First-principles data

We ran r2SCAN+U on Cs2Mo4O13 (space group No. 173) and found that its V/N is 19.7 Å^3/atom.

When BaLaMn2S5 (space group No. 123) is calculated with PET-OMat-S (machine-learned potential), the V/N is 23.0 Å^3/atom.

When NdSmTe3 (space group Pnma) is calculated with r2SCAN+rVV10, the V/N is 31.9 Å^3/atom.

When MnP-type IrSi (space group Pnma) is calculated with r2SCAN, the V/N is 14.1 Å^3/atom. Experimentally, it has a volume of 13.99 Å³/atom (diffraction).

We ran r2SCAN on Gd2Ge2O7 (space group No. 2) and found that its V/N is 13.2 Å^3/atom. Experiment gives Gd2Ge2O7 (P1) a volume of 13.02 Å³/atom (diffraction).

When Mg2LaAg2 (space group I4/mmm) is calculated with HSE06, the V/N is 24.2 Å^3/atom.

When Sn2Zn4SSe5 (space group No. 8) is calculated with HSE06, the V/N is 25.9 Å^3/atom.

When ZnGeO3 ilmenite is calculated with r2SCANh, the V/N is 9.8 Å^3/atom.